Calculated properties

Calculations on KAg3TiSe4 (space group P-43m, no. 215) with r2SCAN+rVV10 yield a volume of 28.4 Å³/atom. Calculations on ordered AlSb0.75P0.25 (space group P-43m, no. 215) with PET-OMAD-S (machine-learned potential) yield a volume of 26.7 Å³/atom. As measured, unstrained LiGa (Fd-3m) has a volume of 14.67 Å³/atom (diffraction). Calculations on B32 LiGa (-3% biaxial strain in the (001) plane) with vdW-DF2 yield a volume of 17.0 Å³/atom. With r²SCAN, we obtain for MoCu2Ga4 (space group I4/mmm, no. 139) a volume of 15.2 Å³/atom. Calculations on LiTeF5 (space group C2, no. 5) with r²SCAN yield a volume of 14.8 Å³/atom. Calculations on ThFe2SiC (space group Cmcm) with r²SCAN yield a volume of 14.7 Å³/atom. Experiment gives PbReO4Cl (Pmn21) a volume of 17.10 Å³/atom (173 K, diffraction). With r²SCAN, we obtain for PbReO4Cl (space group P3m1) a volume of 18.0 Å³/atom. With r2SCAN+rVV10, we obtain for CuMnSeI (space group P3m1, no. 156) a volume of 25.4 Å³/atom. With r²SCAN, we obtain for LiLaMgIn (space group F-43m, no. 216) a volume of 23.8 Å³/atom. In the lab, KInS2 (C2/c) shows a volume of 27.91 Å³/atom (diffraction). Calculations on KInS2 (space group R-3m, no. 166) with r²SCAN yield a volume of 24.0 Å³/atom. With r2SCAN+rVV10, we obtain for ordered Sc0.5Al0.5N (space group P-4m2, no. 115) (-2.4% biaxial strain in the (001) plane) a volume of 12.1 Å³/atom. When BaSi (Cmcm) is measured, the volume is 30.97 Å³/atom (diffraction). Calculations on BaSi (space group Cmcm, no. 63) with SevenNet-0 (machine-learned potential) yield a volume of 31.7 Å³/atom. Calculations on PtAl (space group I41/amd, no. 141) with PET-OMAD-S (machine-learned potential) yield a volume of 14.3 Å³/atom. When Sc2Si2O7 (C2/m) is measured, the volume is 11.47 Å³/atom (diffraction). Calculations on thortveitite (Sc2Si2O7) (space group C2/m, no. 12) with LDA yield a volume of 11.2 Å³/atom. With PBE, we obtain for orthorhombic SrHfO3 (space group Pnma, no. 62) a volume of 14.0 Å³/atom. Experiment gives SrCd (Pm-3m) a volume of 32.07 Å³/atom (diffraction). Calculations on CsCl-type SrCd with r²SCAN yield a volume of 33.0 Å³/atom. Measurements on FeS2 (Pa-3) find a volume of 13.25 Å³/atom (diffraction). With PET-OMat-S (machine-learned potential), we obtain for pyrite FeS2 (space group Pa-3, no. 205) a volume of 13.0 Å³/atom. Experimentally, CdSe (P63mc) has a volume of 28.05 Å³/atom (diffraction). With AM05, we obtain for hexagonal CdSe a volume of 28.4 Å³/atom. With PET-OMat-S (machine-learned potential), we obtain for Fe4PtNi3 (space group P4/mmm, no. 123) a volume of 11.9 Å³/atom. Calculations on OsAl2 (space group I4/mmm) (-0.5% biaxial strain in the (110) plane) with SevenNet-l3i5 (machine-learned potential) yield a volume of 14.0 Å³/atom. Calculations on Th3RhIr2P3 (space group P-3m1) with r²SCAN yield a volume of 19.9 Å³/atom. With r2SCAN+rVV10, we obtain for Na5O2Cl (space group I4/mcm, no. 140) a volume of 16.5 Å³/atom. Calculations on ordered inverse spinel Zn2SnO4 (space group P4122, no. 91) with r²SCAN yield a volume of 11.6 Å³/atom. Measurements on unstrained MgF2 (P42/mnm) find a volume of 10.87 Å³/atom (diffraction). Calculations on rutile MgF2 (space group P42/mnm, no. 136) (-1% uniaxial strain along [001]) with PBEsol yield a volume of 11.0 Å³/atom.